First-principles data

La3Ni2S6 (space group I4/mmm), +2.4% biaxial strain in the (001) plane | GGA-PBEsol | mean atomic volume: 21.6 Å^3/atom
CH3NdO7S (space group P4_3, no. 78) | r²SCAN+rVV10 | mean atomic volume: 10.5 Å^3/atom; vs observed: volume = 10.93 Å³/atom (293 K, diffraction)
anti-Ruddlesden-Popper Ca4Sb2O (space group I4/mmm) | GW (G₀W₀@r²SCAN) | calculated band gap: 2.16 eV
(011)-oriented Sb2S3 surface (space group P2_1/m, no. 11), outermost layer S, subsurface S and S, from the bulk band edges | r²SCAN+rVV10 | surface electron affinity χ: 4.63 eV